We ran r2SCAN+rVV10 on ZnSnSe2 [R3m] and found that its ρ is 5.42 g/cm3, its energy relative to the most stable decomposition products is 104 meV/atom and its energy of cohesion is 3.19 eV per atom.

We ran B3PW91 on GaBPSb [P3m1] (+3% biaxial strain in the (0001) plane, other dimensions held) and found that its calculated band gap E_g is 1.56 eV.

We ran r2SCAN+rVV10 on Cd2(PO4)(OH) [P21/m] and found that its ρ is 5.16 g/cm3, its energy relative to the most stable decomposition products is 48 meV/atom and its energy of cohesion is 4.34 eV per atom.

When calcite-type CdCO3 is calculated with PBEsol, the calculated band gap E_g is 2.76 eV.

We ran r2SCAN on the (001) face of AcTlGe [Imma] and found that its surface energy γ is 0.61 J m⁻².

We ran the Bethe-Salpeter equation (on r2SCAN's bands) on GaBF4 [I-42m] and found that its BSE-calculated electron–hole binding energy of the lowest-lying spin-singlet exciton is 1.594 eV, its energy offset ΔE of the lowest optically bright exciton from the lowest singlet state is 0.000 meV, its total oscillator strength of the lowest bright exciton is 12.74 per nm³, its f_osc (first bright exciton, optimal polarization) is 19.1 per nm³ and its energy of the lowest singlet exciton relative to the lowest triplet is 2169.8 meV.

When La6MgIn [Fm-3m] is calculated with r2SCAN, the magnetization M is 0.00 μ_B/atom.

When Ac3GaO6 [Cmc21] is calculated with r2SCAN, the ρ is 8.09 g/cm3, the energy relative to the most stable decomposition products is 7 meV/atom and the energy of cohesion is 6.34 eV per atom.

When CdAlPS [Pmn21] is calculated with r2SCANh, the calculated minimum direct band gap is 2.95 eV.

When GaAlO3 [R3c] is calculated with LDA, the TD-DFT reflectivity R at λ = 58.4 nm is 26.2 %, the TD-DFT reflectivity R at λ = 30.4 nm is 0.96 %, the absorption length at 58.4 nm (TDDFT) is 6.0 nm and the absorption length at 30.4 nm (TDDFT) is 18.8 nm.

We ran PBEsol on Na8S3 [R-3m] and found that its ρ is 1.63 g/cm3 and its electronic density of states at the Fermi level N(E_F) is 0.12 per eV per atom.

We ran r2SCAN on RbMn2P2 [I4/mmm] and found that its ρ is 3.81 g/cm3, its energy of cohesion is 3.47 eV per atom and its electronic density of states at the Fermi level N(E_F) is 0.458 per eV per atom.

We ran r2SCAN+rVV10 on V3Te4 [C2/m] (no spin) and found that its E_f is -0.33 eV per atom.

When Sr2AcGa2N3 [I4/mmm] is calculated with r2SCAN, the calculated band gap E_g is 0.00 eV.

When Ga2AlP2Sb [P3m1] is calculated with LDA, the min. optical phonon freq. at Γ (imag. as negative) is 50.11 cm⁻¹.

When EuNbO3 [Pm-3m] is calculated with PBE, the ρ is 7.29 g/cm3, the energy relative to the most stable decomposition products is 47 meV/atom, the energy of cohesion is 6.43 eV per atom and the electronic density of states at the Fermi level N(E_F) is 0.31 per eV per atom.

When PtPb4 [P4/nbm] is calculated with r2SCAN, the ρ is 12.33 g/cm3, the energy relative to the most stable decomposition products is -34 meV/atom, the energy of cohesion is 3.56 eV per atom and the electronic density of states at the Fermi level N(E_F) is 0.47 per eV per atom.

When Li8SeS3 [Pm-3m] is calculated with PET-OMat-S (machine-learned potential), the polycrystalline shear wave velocity is 3.871 km/s and the θ_D from elastic constants is 503.8 K.

We ran r2SCAN on LaZr2Os5Ir [I4mm] and found that its calculated band gap E_g is 0.00 eV.

When TiO2 [Pnma] is calculated with PBEsol, the V/N is 16.5 Å³/atom. When TiO2 (P42/mnm) is measured, the volume is 10.41 Å³/atom (diffraction).

We ran PBEsol on double perovskite Rb2NaInF6 (on the lattice of Cs2NaInF6) and found that its bulk modulus K is 28 GPa.

When WMoN2 [Imm2] is calculated with PBEsol, the average DOS within approximately ±0.2 eV of the Fermi level is 0.511 states/eV per atom, the mean magnitude of the group velocity on the Fermi surface is 6.003 10⁵ m/s, the Drude ħω_p (rms average over x, y and z) is 7.346 eV and the ρ × λ (directional average) is 6.026 10⁻¹⁶ Ω m².

When ZnAl4TcS8 [Pmn21] is calculated with r2SCAN+rVV10, the magnetization M is 0.00 μ_B/atom.

When MnFeO2(OH)2 [P21] is calculated with r2SCAN+U, the ρ is 4.37 g/cm3 and the energy relative to the most stable decomposition products is 13 meV/atom.

When Ge3B4O12 [R3] is calculated with PBE, the V/N is 29.7 Å³/atom.

When GaAlP2 [P3m1] (+1% uniaxial strain along [0001]) is calculated with PBEsol, the G_Hill is 47.90 GPa, the Young's modulus E in the Hill approximation is 120.5 GPa, the stiffness matrix element C11 is 154.7 GPa, the stiffness matrix element C12 is 55.05 GPa and the stiffness matrix element C13 is 37.92 GPa.

When Fe2O3 [P-3m1] is calculated with r2SCAN+U, the V/N is 10.8 Å³/atom. When Fe2O3 (R-3c) is measured, the volume is 10.09 Å³/atom (diffraction).

When BiInSe3 [R3m] is calculated with r2SCAN with spin-orbit coupling, the coefficient of the k-linear term in the valence-band-edge spin splitting calculated with r2SCAN is 1.00 eV Å and the r2SCAN VBM valley splitting is 0.000 meV.

We ran r2SCAN on CsNaHg4 [P6/mmm] and found that its V/N is 32.7 Å³/atom.

We ran HSE06@PBE on the (110) surface of rutile GeO2 [P42/mnm] (15.9 Å film) and found that its surface IP is 9.19 eV.

We ran a learned potential, quasi-harmonic to first order, on a structure that the potential relaxed and DFT didn't on Zr4NbZn3 [Im-3m] and found that its axial thermal expansivity (1/c)(dc/dT) at room temperature from an ML potential is 9.2 ppm/K.

When Ag2PdBr6 [I4/m] is calculated with HSEsol, the V/N is 26.7 Å³/atom.